Calculated properties

Task: estimate the DFT (r2SCAN) result for BiScOsO6 (P-31c).
Answer: size of the spin moment per osmium atom with spin-orbit interaction included 0.86 μB and total m_s (with SOC) 1.87 μB per formula unit

Task: estimate the r2SCAN+rVV10 result for ordered Mg0.5Zn0.5Se (#62).
Answer: distance between the nearest zinc and selenium atoms 2.40 Å and distance between the nearest magnesium and selenium atoms 2.53 Å

Task: estimate the r2SCAN+U result for AlCrMoO6 (P42nm) (at 300 K).
Answer: κ_L 17 W/mK, κ_lat without phonon-isotope scattering 17 W/mK, lattice thermal conductivity κ_L for 100 nm grains 10 W/mK, lattice contribution to the thermal diffusivity 5.8 mm²/s, C_V per unit volume 2.92 MJ/(m³ K) and heat-capacity-weighted phonon–phonon linewidth in per cent of frequency 1.3

Q: What does DFT (PBEsol) give for double perovskite tricalcium tungstate ((100) biaxial strain, ε = +1.5%)?
A: The calculated energy gap is 3.2 eV.
As measured, unstrained Ca3WO6 (P21/c) has a band gap of 3.6 eV (powder, diffuse reflectance).

Task: estimate the DFT (r2SCAN) result for kesterite-type CZGS.
Answer: calculated density 4.41 g/cm³, energy relative to competing phases -6 meV per atom and cohesive energy E_c 3.69 eV/atom
In experiments on Cu2ZnGeS4 (tetragonal), the density is 4.3561 g/cm³ (from lattice parameters, X-ray).

Q: What does r2SCAN+rVV10 give for CaCl2-type calcium dibromide (absolute temperature 300 K)?
A: The median mean free path of heat-carrying phonons is 6.8 nm, the median group velocity v_g of the heat carriers is 1.6 km s⁻¹ and the median τ of heat-carrying phonons is 4.4 ps.

Task: estimate the r2SCAN with HSE06 band edges result for a Bi-site vacancy (V_Bi) in pyrochlore bismuth platinate.
Answer: transition level ε(0/−1) measured from the VBM 0.02 eV, transition level ε(0/−1) measured down from the CBM 2.07 eV, transition level ε(−1/−2) measured from the VBM 0.13 eV, transition level ε(−1/−2) measured down from the CBM 1.96 eV, transition level ε(−2/−3) measured from the VBM 0.19 eV and transition level ε(−2/−3) measured down from the CBM 1.90 eV

Q: What does PBEsol+DMFT give for distrontium copper trioxide (Sr2CuO3) (#71) ((100) biaxial strain, ε = +3%)?
A: The largest persistent d-electron local moment in the paramagnet is 0.129 μB, the max. d-shell μ_inst is 0.744 μB and the quasiparticle mass renormalization is 1.518.

Task: estimate the r2SCAN+rVV10 result for single-layer h-BN on an Ir(111) electrode.
Answer: unrelaxed W_sep 0.464 J/m^2, vertical separation d_z at the interface 3.415 Å, contact work function 5.634 eV and vacuum level change (sheet-covered minus bare surface) -0.856 eV

Q: What does r2SCAN+SOC give for lanthanum ditelluride (LaTe2) (#28) (remark: The undoped crystal's own electrons and holes change the coefficient by 10 μV/K or more up to 10²⁰ per cm³ at 300 K, up to 10²⁰ at 600 K and up to 10²⁰ at 900 K, and the second set's often at heavier doping and lower temperature too. Those values hang on the overlap, and on giving electrons and holes the same relaxation time. r2SCAN can close a real gap. HSE06 gives these bands no gap)?
A: The thermoelectric power of the undoped crystal parallel to the c axis at 300 K is -68 uV/K, the thermoelectric power of the undoped crystal parallel to the c axis at 600 K is -113 uV/K and the thermoelectric power of the undoped crystal parallel to the c axis at 900 K is -132 uV/K.

Q: What does DFT (r2SCAN) give for Hf3C2O (#12)?
A: The average atomic basin volume of hafnium from Bader analysis is 11.5 Å³, the average atomic basin volume of carbon from Bader analysis is 13.7 Å³ and the average atomic basin volume of oxygen from Bader analysis is 12.0 Å³.

Task: estimate the r2SCAN+rVV10 with HSE06 band edges result for a Cd interstitial (Cd_i) in ordered Cd0.875Zn0.125Te (#216) (remark: further charges may be stable).
Answer: PL FWHM (300 K, hole capture, initial charge 0) 0.29 eV

Q: What does DFT (r2SCAN) give for Ca2TeF2 (#139)?
A: The rms vibrational amplitude of calcium in the c direction at 298 K is 0.098 Å, the root mean square atomic displacement (Ca, ⊥ c, 298 K) is 0.095 Å, the rms vibrational amplitude of tellurium in the c direction at 298 K is 0.103 Å, the root mean square atomic displacement (Te, ⊥ c, 298 K) is 0.104 Å, the rms vibrational amplitude of fluorine in the c direction at 298 K is 0.104 Å and the root mean square atomic displacement (F, ⊥ c, 298 K) is 0.097 Å.

Task: estimate the DFT (r2SCAN) result for PtCuZn3Sn2 (P63/mmc).
Answer: 5s orbital population per Sn atom (occupied states) 1.6, occupied Sn 5s band centre relative to E_F -7.85 eV, 5p orbital population per Sn atom (occupied states) 3.0 and occupied Sn 5p band centre relative to E_F -3.81 eV

Task: estimate the DFT (r2SCAN) result for V2CuZn (Pmma).
Answer: CIE 1976 lightness 78, CIE a* -1, b* (CIELAB color) 0.00 and C* value in CIELAB color space 1

Q: What does r2SCAN+rVV10 give for BaSr3Ir (Pmn21)?
A: The distance between the nearest barium and iridium atoms is 2.83 Å and the distance between the nearest strontium and iridium atoms is 2.92 Å.

Q: What does hybrid DFT (HSE06) give for the Rh4Zn3Sb (100) surface (#139) (4.3 Å slab)?
A: The calculated energy gap is 0.0 eV.

Task: estimate the DFT (r2SCAN) result for c-trizirconium tetranitride (#220).
Answer: B_0 194 GPa
When it is measured, the bulk modulus is 219 GPa (cubic (c-Zr3N4)).

Task: estimate the r2SCAN+rVV10 result for Fe(110) on BiOCl(001) (matlockite structure) (remark: this method failed a lab check: a work of adhesion's change between two substrates).
Answer: interfacial cleavage energy 0.66 J/m^2, W_ad (capped at 2γ_metal) 0.66 J/m^2 and wetting angle θ 140 degrees

Q: What does r2SCAN+rVV10 give for Se(10-10) [P3_121] on SrAgP(0001) [P6_3/mmc]?
A: The work of separation (WoS) is 1.20 J/m^2, the minimum distance across the interface d_min is 2.34 Å and the interface dipole potential step ΔV is 3.53 eV.

Q: What does hybrid DFT (HSE06) give for C14H6N6Se (P1)?
A: The calculated energy gap is 1.2 eV.

Task: estimate the DFT (r2SCAN) result for Na8CmSi6O18 (R-3m).
Answer: formation enthalpy -2.7 eV/atom

Task: estimate the r2SCAN+rVV10 result for tellurium(VI) fluoride (TeF6) (#62).
Answer: average net Bader charge per Te atom 3.87 e and average net Bader charge per F atom -0.65 e

Task: estimate the DFT (r2SCAN) result for ErRuSi (#62).
Answer: average interband contribution to Im(ε) in the 800–2500 nm range 27

Task: estimate the the Bethe-Salpeter equation for an X-ray absorption spectrum (on r2SCAN's bands) result for Hg3SiS2F6 (#164).
Answer: X-ray absorption cross section at the first maximum of the fluorine K edge from the Bethe–Salpeter equation 0.32 Mb

Task: estimate the DFT (r2SCAN) result for CeAuZn (Pnma).
Answer: bulk resistivity times mean free path along the axis where the product is largest 24.4 ×10⁻¹⁶ Ω m²

Q: What does hybrid DFT (HSE06) give for rutile-type zirconium oxide ((001) biaxial strain, ε = +1%)?
A: The calculated energy gap is 5.1 eV.
As measured, unstrained ZrO2 (phase not stated) has a band gap of 5.8 eV.

Task: estimate the r2SCAN+SOC result for p-type carriers in Zn2Sn2Sb3P (#5) (remark: The undoped crystal's own electrons and holes change the coefficient by 10 μV/K or more up to 10¹⁹ per cm³ at 600 K and up to 10¹⁹ at 900 K, and the second set's often at heavier doping and lower temperature too. Those values, of which some even have their sign reversed, hang on the gap, and on giving electrons and holes the same relaxation time. r2SCAN usually makes a gap too narrow. HSE06 gives these bands a gap of 0.55 eV).
Answer: Seebeck coefficient at 300 K and a carrier concentration of 1e+18 cm⁻³ 311 uV/K, Seebeck coefficient at 300 K and a carrier concentration of 1e+19 cm⁻³ 156 uV/K and Seebeck coefficient at 300 K and a carrier concentration of 1e+20 cm⁻³ 75 uV/K

Task: estimate the DFT (r2SCAN) result for Co8Al (#139).
Answer: calculated density 8.30 g/cm³, cohesive energy E_c 4.67 eV/atom and density of states at the Fermi energy 0.57 per eV per atom

Q: What does r2SCAN shifted to the HSE06 gap give for potassium dichromate(VI) (K2Cr2O7) (#15)?
A: The direct-transition absorption onset at α = 1 × 10⁴ cm⁻¹ is 4.25 eV, the calculated blueshift of the absorption onset from the bandgap is 0.02 eV, the direct-transition absorption onset at α = 10 × 10⁴ cm⁻¹ is 4.34 eV, the direct optical absorption coefficient α at λ = 589 nm is 0.00 per μm and the ideal solar cell efficiency for a 0.5 μm thick absorber with direct absorption only is 0.0 %.

Task: estimate the r2SCAN with HSE06 band edges result for a Ce-on-Li substitution (Ce_Li) in monoclinic lithium nitridoborate (reduced coordinates (0.25, 0.52, 0.5), position 4e) (remark: further charges may be stable).
Answer: E_ZPL (hole capture, initial charge +1) 3.17 eV, lattice relaxation energy for hole capture by the +1 charge state 0.82 eV, ⟨ħω⟩ (h⁺ capture, initial q = +1) 62 meV, S (Huang–Rhys, lower bound) for h⁺ capture at q = +1 13.3, classical hole capture barrier (q = +1) 1.67 eV and photoluminescence peak energy for radiative recombination of a valence-band hole with the defect in charge state +1 2.35 eV

Q: What does DFT (r2SCAN) give for Ni2CoSe4 (#2)?
A: The Ni 3d PDOS at E_F (states/eV/Ni atom) is 0.50, the Co 3d PDOS at E_F (states/eV/Co atom) is 0.53 and the Se 4p PDOS at E_F (states/eV/Se atom) is 0.27.